DFT results

Task: estimate the hybrid DFT (HSE06) result for Rh2AgGe (Fm-3m).
Answer: mean atomic volume 14 A^3/atom

Q: What does DFT (r2SCAN) give for Pt2AlCrO8 (Immm)?
A: The mean atomic volume is 10 A^3/atom.

Q: What does DFT (r2SCAN) give for MgBe2S3 (Cc)?
A: The mean atomic volume is 17 A^3/atom.

Task: estimate the LDA+U result for LiLa2FeO6 (R-3) (+0.75% [0001] uniaxial strain) (remark: not the ground state).
Answer: mean atomic volume 11 A^3/atom

Q: What does DFT (r2SCAN) give for Ra2Ag5AmS6 (C2/m)?
A: The mean atomic volume is 24 A^3/atom.

Q: What does DFT (r2SCAN) give for La2Rh3CuAs4 (P-4m2)?
A: The mean atomic volume is 19 A^3/atom.

Q: What does DFT (r2SCAN) give for Ba3CaSb2O6 (P-3m1)?
A: The mean atomic volume is 18 A^3/atom.

Task: estimate the optB88-vdW result for LuGeTe (P4/nmm).
Answer: mean atomic volume 25 A^3/atom

Q: What does vdW-DF3-opt2 give for HfTiFe3P2 (R3m)?
A: The mean atomic volume is 13 A^3/atom.

Q: What does MACE-MPA-0 (machine-learned potential) give for BiInS3 (R-3)?
A: The mean atomic volume is 25 A^3/atom.

Q: What does DFT (PBEsol) give for Zn4O3S (I-42m) (at 8 GPa)?
A: The mean atomic volume is 13 A^3/atom.

Q: What does DFT (PBEsol) give for W2NbMo (P-1)?
A: The mean atomic volume is 16 A^3/atom.

Task: estimate the hybrid DFT (HSE06) result for CsNa2Bi (Pmmn) (-1% [010] uniaxial strain).
Answer: mean atomic volume 41 A^3/atom

Task: estimate the r²SCAN+U result for CaCr2O6 (C2/m).
Answer: mean atomic volume 14 A^3/atom

Task: estimate the DFT (r2SCAN) result for MnCoPt6 (C2/m).
Answer: mean atomic volume 15 A^3/atom

Task: estimate the DFT (r2SCAN) result for Y3NiZn2Al3 (P-62m).
Answer: mean atomic volume 20 A^3/atom

Q: What does MS0 give for PdSi2 (Fm-3m)?
A: The mean atomic volume is 16 A^3/atom.

Q: What does DFT (PBEsol) give for VZnHgGa (Pmma)?
A: The mean atomic volume is 15 A^3/atom.

Q: What does PET-OMAD-S (machine-learned potential) give for Ta2O5 (C2/m)?
A: The mean atomic volume is 18 A^3/atom.
In the lab, Ta2O5 (Pmmm) shows a volume of 12.73 Å³/atom (diffraction).

Q: What does r²SCAN+D3(BJ) give for half-Heusler LiInGe (F-43m)?
A: The mean atomic volume is 21 A^3/atom.

Task: estimate the hybrid DFT (HSE06) result for LiAgB2Se4 (I-4).
Answer: mean atomic volume 18 A^3/atom

Task: estimate the r²SCAN+rVV10 result for SnS3 (P21/m).
Answer: mean atomic volume 33 A^3/atom

Task: estimate the MACE-MPA-0 (machine-learned potential) result for AgCu2AsO4 (I-42m) (remark: doubtful: it relaxed to a cell whose proportions differ from the given one's by over 8%).
Answer: mean atomic volume 13 A^3/atom

Task: estimate the SOGGA result for 3C-AlN (-1.5% [111] uniaxial strain).
Answer: mean atomic volume 10 A^3/atom
As measured, unstrained AlN (P63mc) has a volume of 10.43 Å³/atom (diffraction).

Task: estimate the DFT (LDA) result for YScAg4 (C2/m) (+1.5% equibiaxial strain in (010)).
Answer: mean atomic volume 19 A^3/atom

Task: estimate the hybrid DFT (HSE06) result for NaAgZnSnS4 (I-4).
Answer: mean atomic volume 24 A^3/atom

Q: What does PET-MAD-S 1.6 (machine-learned potential) give for Mg2TeS (Cm)?
A: The mean atomic volume is 28 A^3/atom.

Q: What does r²SCAN+rVV10 give for Mg3HgTe4 (I-42m)?
A: The mean atomic volume is 34 A^3/atom.

Task: estimate the r²SCAN+rVV10 result for Cd2Se3S (P21).
Answer: mean atomic volume 24 A^3/atom

Task: estimate the DFT (r2SCAN) result for Y2Pd3AuAl4 (P-4m2).
Answer: mean atomic volume 19 A^3/atom

Task: estimate the SevenNet-l3i5 (machine-learned potential) result for TiCu2 (Cmcm).
Answer: mean atomic volume 13 A^3/atom

Task: estimate the r²SCAN+U result for LiCoGaF6 (P42nm).
Answer: mean atomic volume 11 A^3/atom